| crystal | space group | observed | method | result |
|---|---|---|---|---|
| tetragonal ordered Sn₀.₅Si₆.₅C | P4̄2m | - | GFN1-xTB (tight binding) | elastic constant C44 58.19 GPa; Poisson's ratio (Hill average) 0.305; Vickers hardness (empirical estimate) 6.978 GPa; longitudinal speed of sound in a polycrystal 7.773 km/s; transverse speed of sound in a polycrystal 4.114 km/s; elastic Debye temperature 510.4 K |
| 1T-VTe₂ | - | VTe2 (C2/m): volume = 24.47 Å³/atom (diffraction) | r2SCAN+rVV10 | volume 26 Å³ per atom |